Computed values

crystal  space group  system  method  remark  result  expt.
ScMn₂B₄ (scandium manganese boride)  Immm  -  r2SCAN  -  spin polarisation of the current 0.0 %; lowest plasma frequency of any direction 1.73 eV; highest plasma frequency of any direction 3.88 eV; resistivity times mean free path 20.0 10⁻¹⁶ Ω m²; resistivity times mean free path, along the best axis 11.3 10⁻¹⁶ Ω m²; resistivity times mean free path, along the worst axis 55.4 10⁻¹⁶ Ω m²  -
CaScO2Cl  C2/m  -  HSE06  -  theoretical least direct gap 6.46 eV; density 2.89 g/cm³; energy above competing phases 8 meV/atom  -
BiMnRuO₆ (bismuth manganese ruthenium oxide)  P312  -  r2SCAN  -  density 6.99 g/cm³; cohesive energy 4.70 eV/atom  -
intermetallic ThPd₂  I4/mmm  -  r2SCAN  -  density 11.76 g/cm³; energy above competing phases -8 meV/atom; cohesive energy 5.63 eV/atom; states at Fermi level 0.37 per eV per atom  -
Pb₃CdS₄ (lead cadmium sulfide)  R-3m  -  PET-OMat-S (machine-learned potential)  -  shear modulus (Hill average) 19.84 GPa; Young's modulus (Hill average) 53.18 GPa; elastic constant C11 76.46 GPa; elastic constant C12 45.53 GPa; elastic constant C13 43.41 GPa; elastic constant C33 82.89 GPa  -
BeZnO₂ (beryllium zinc oxide)  Pmn2₁  -2% (001) biaxial strain  optB88-vdW  -  theoretical smallest direct gap 2.531 eV  -
disodium sulfate-V  -  fluorine at the oxygen position, 1 out of 16  HSE06+D3(BJ)  -  theoretical widest gap near the Fermi level 3.009 eV; theoretical gap between filled and empty levels 2.814 eV; net spin moment of the cell 1 μB; largest spin moment on one atom 0.136 μB  -
AlB₂N₃  I-4m2  -1.6% (001) biaxial strain  PBE+D3(BJ)  doubtful  hole mass (harmonic mean over directions) 0.791 m_e  -
ScInN2  R-3m  -  r2SCAN  -  mean electron effective mass 0.72 electron masses  -
RbNaPd₄P₄ (rubidium sodium palladium phosphide)  Pmc2₁  (100) facet  r2SCAN  -  surface energy 0.3 J/m²  -
calcium carbodiimide (CaCN₂)  R-3m  10 GPa  PBEsol  -  lowest optical phonon at the zone centre (negative if imaginary) 289.1 cm⁻¹  -
IrSi₃P₃  R3m  -  r2SCAN  -  theoretical band gap 0.9 eV  IrSi3P3 (Cm): smallest direct gap = 1.8 eV (powder, diffuse reflectance)
RbBaHfTaO₆  F-43m  -  r2SCAN  -  density 8.11 g/cm³; energy above competing phases 11 meV/atom; cohesive energy 6.68 eV/atom  -
Cr₂O₃(SO₄)₂  P-1  -  r²SCAN+U  -  volume 12 Å³ per atom  -
calcite-type scandium orthoborate  -  3 GPa  HSE06  -  theoretical smallest direct gap 6.450 eV  -
hexagonal trilithium phosphide  -  biaxially strained by +1.5% in the (11-20) plane, cell otherwise fixed  PBE  -  theoretical smallest direct gap 2.109 eV  -